Calculated properties

We ran r2SCAN on V₄SiSe₈ [F4̄3m, cubic] and found that its total magnetic moment per atom is 0.0 μ_B/atom.

We ran r2SCAN on Sc₆AsS₄ [Cmcm, orthorhombic] and found that its free-carrier plasma frequency is 2.35 eV, its root mean square (RMS) electron velocity on the Fermi surface is 2.52 ×10⁵ m/s, its ρλ is 25.0 ×10⁻¹⁶ Ω m², its ωp,min is 2.13 eV, its ħω_p (max) is 2.53 eV and its ρ0λ along the best axis is 23.0 ×10⁻¹⁶ Ω m².

When BiTiWO6 [C2] is calculated with HSE06, the largest magnitude of the magnetisation integrated over one W-centred atomic sphere is 0.41 μB.

We ran r2SCAN on Ca2ScPt2 [C2/c] and found that its free-carrier plasma frequency is 2.97 eV, its root mean square (RMS) electron velocity on the Fermi surface is 3.89 ×10⁵ m/s, its ρλ is 23.5 ×10⁻¹⁶ Ω m², its ωp,min is 2.44 eV, its ħω_p (max) is 3.72 eV and its ρ0λ along the best axis is 15.8 ×10⁻¹⁶ Ω m².

We ran r2SCAN on Si₁₃C [I4̄m2, tetragonal] and found that its lowest ω_opt(Γ) (< 0 if imaginary) is 91.24 cm^-1.

We ran r2SCAN on Ba2Fe2P2N [C2/m] and found that its average volume per atom is 21 A^3/atom.

We ran r2SCAN on Ag₃Zn₃Al [P6₃/m, hexagonal] and found that its Ag 4d contribution to N(EF) in states per eV per Ag atom is 0.052, its Zn 3d contribution to N(EF) in states per eV per Zn atom is 0.006 and its Al 3p contribution to N(EF) in states per eV per Al atom is 0.53.

When antifluorite disodium sulfide [Fm3̄m, cubic] is calculated with r²SCAN+rVV10, the average volume per atom is 23 A^3/atom. Measurements on it find a volume of 23.39 Å³/atom (diffraction).

We ran r²SCAN+U shifted to the HSE06 gap on MgV₂O₄ [P1̄, triclinic] and found that its long-wavelength limit of the optical refractive index n∞ is 2.06, its high-frequency dielectric constant is 4.25, its n(589 nm) is 2.16, its zero-frequency electronic birefringence Δn(0) is 0.336, its birefringence (λ = 589 nm) is 0.465 and its direct-transition absorption onset at α = 1 × 10⁴ cm⁻¹ is 2.84 eV.

We ran LDA on Zr₂PbGeS₆Se₂ [Cm, monoclinic] and found that its average volume per atom is 22 A^3/atom.

We ran HSE06 on aluminum at the hafnium position in SrHfSi₃O₉ [P6̄c2, hexagonal] (remark: further charges may be stable) and found that its trap level Et − Ev (−1/0) is 0.89 eV and its trap depth Ec − Et (−1/0) is 5.66 eV.

We ran r2SCAN on Y2CrAgC [P4/mmm] and found that its average interband contribution to Im(ε) in the 800–2500 nm range is 18.